| Crystal | Space group | Theory | Result | measured |
|---|---|---|---|---|
| Ra2CaPaO6 | C2/m | HSE06 | calculated bandgap E<sub>g</sub> for a single spin orientation 5.60 eV | - |
| orthorhombic AmBrI | No. 62 | r2SCAN+rVV10 | b-axis hole mass m<sub>h</sub>,b 19 m0; hole effective mass along the c axis 38 m0 | - |
| tetragonal ScSnTe | No. 129 | r2SCAN+rVV10 | V<sub>zz</sub>(Sc) -0.51 ×10²¹ V/m²; asymmetry parameter of the electric field gradient at Sc 0.00; magnitude of the Sc quadrupole coupling constant 2.73 MHz; frequency of the uppermost Sc NQR line 0.584 MHz; V<sub>zz</sub>(Sn) -16.0 ×10²¹ V/m²; asymmetry parameter of the electric field gradient at Sn 0.00 | - |
| tetragonal Ga<sub>4</sub>PtRh | No. 141 | r2SCAN | electron occupation of the 4d subshell per rhodium atom 8.4; centroid of the occupied Rh 4d PDOS (E<sub>F</sub> = 0) -2.82 eV; electron occupation of the 5d subshell per platinum atom 9.0; centroid of the occupied Pt 5d PDOS (E<sub>F</sub> = 0) -4.01 eV; electron occupation of the 4s subshell per gallium atom 1.1; centroid of the occupied Ga 4s PDOS (E<sub>F</sub> = 0) -6.86 eV | - |
| La2Cu | P-3m1 | PET-OMat-S (machine-learned potential) | bulk modulus B<sub>0</sub> 32 GPa | - |
| orthorhombic AlCu<sub>2</sub>SrZn | No. 44 | r2SCAN | ⟨V<sub>Bader</sub>⟩(Sr) 18.6 Å³; ⟨V<sub>Bader</sub>⟩(Cu) 20.0 Å³; ⟨V<sub>Bader</sub>⟩(Zn) 21.9 Å³; ⟨V<sub>Bader</sub>⟩(Al) 14.2 Å³ | - |
| Li3ErY2Se6 | C2/m | r2SCAN | atomic volume 23 Å³/atom | - |
| orthorhombic CsI<sub>4</sub>Sn | No. 63 | r2SCAN+rVV10 | abs. cross section per particle volume (small sphere in water, 400–700 nm) 7.3 μm²/μm³; abs. cross section per particle volume (small sphere in water, 700–1350 nm) 6.3 μm²/μm³ | - |
| Pt3Bi5Te | P2/m | r2SCAN+rVV10 | average QTAIM charge of Pt -0.79 e; average QTAIM charge of Bi 0.46 e; average QTAIM charge of Te 0.07 e | - |
| cubic AsBaNi | No. 198 | r2SCAN | unscreened Drude plasma frequency ħω_p 1.62 eV; lowest plasmon energy 11.93 eV; solar-weighted absorptance of an optically thick sample 56 %; daylight transmission at 10 nm thickness 40 %; ⟨ε<sub>2</sub>^inter⟩ (800–2500 nm) 18 | - |
| monoclinic ordered InGa0.5Al0.5Se3 | C2/c, #15 | r2SCAN+rVV10 | VB1–VB2 splitting 0.01 eV | - |
| RbNiAsF6 | P3 | HSE06 | largest magnitude of the magnetisation integrated over one Ni-centred atomic sphere 1.73 μB | - |
| CsLu7S11 | Cmce | PBEsol | unit-cell edge length a 15.086 Å; cell length b 13.212 Å; cell parameter along the c axis 18.606 Å | a = 15.228, b = 13.357, c = 18.777 Å (293 K, diffraction, on the paper's own axes) |
| LiIr3O8 | P21/c | r2SCAN | distance between the nearest iridium and oxygen atoms 1.88 Å; distance between the nearest lithium and oxygen atoms 2.00 Å | - |
| Mg2MnVO6 | P1 | r2SCAN+U | magnetic moment at the Mn site 3.21 μB; magnetic moment at the V site 0.20 μB | - |
| monoclinic Na<sub>2</sub>Te<sub>3</sub>U | No. 12 | r2SCAN+rVV10 | spontaneous magnetization 0.12 T; spin polarization of the density of states at the Fermi level 100 % | - |